Ta-doped WSe2 (10^20.7 cm⁻³) grown at 1100 °C with an anion share of 0.6; VASP (PBEsol); log10 of the hole concentration in cm⁻³ 20.70; supersaturation (μ − μ_sat) -0.369 eV
rhombohedral LiSnF3 in #148; HSE06+D3; calculated minimum direct energy gap 4.97 eV; theoretical density 4.73 g/cm^3; formation energy ΔEcp relative to the most competing phases 72 meV atom⁻¹
antiperovskite Rb3AuO in Pm-3m; r2SCAN+rVV10; net spin moment 0.0 μ_B/atom
triclinic YP8I3 in #2; HSE; calculated minimum direct energy gap 0.72 eV; calculated electronic band gap Eg with SOC included 0.70 eV
cubic ZrWRe2 in #225; r²SCAN; ΔEf -0.2 eV/atom
rhombohedral Mg3(BO3)2 in #167; r2SCAN+rVV10; m*_DOS,e 0.47 m_e; lightest principal electron mass 0.37 m_e; maximum directional electron effective mass 0.53 m_e; vertical energy gap from the conduction band edge to the next band up 2.03 eV; hole density-of-states effective mass 3.27 m_e; smallest principal effective mass of holes 1.05 m_e
orthorhombic Nb3NiSi3 in #71; r²SCAN; theoretical density 6.69 g/cm^3; cohesive energy per atom 6.12 eV/atom; total DOS at the Fermi energy 0.186 per eV per atom
trigonal LiTlO in #156; rev-vdW-DF2; ΔEf -1.2 eV/atom
L10 AuCu in #123, under biaxial strain of +1% in the (001) plane; PET-OMat-S (machine-learned potential); V/N 15 Å^3/atom [observed: unstrained AuCu (P4/mmm): volume 14.39 Å³/atom (diffraction)]
rhombohedral NaSn2As2 in #166, -1.2% axial strain in the [1-100] direction; GGA-PBEsol; calculated Eg 0.0 eV [observed: unstrained NaSn2As2 (R-3m): band gap 0 eV (metallic, no gap)]
WC-type VN; PET-OMAD-S (machine-learned potential); modulus of rigidity (Hill average) 257.5 GPa; Hill-averaged Young's modulus 605.1 GPa; C11 618.0 GPa; C12 123.4 GPa; C13 128.4 GPa; C33 818.2 GPa [observed: VN (Fm-3m): shear modulus 159 GPa (isotropic average); VN (NaCl type, Fm-3m): Young's modulus 357 GPa]
monoclinic Y4MnFe3O12 in #14; HSE; V/N 11 Å^3/atom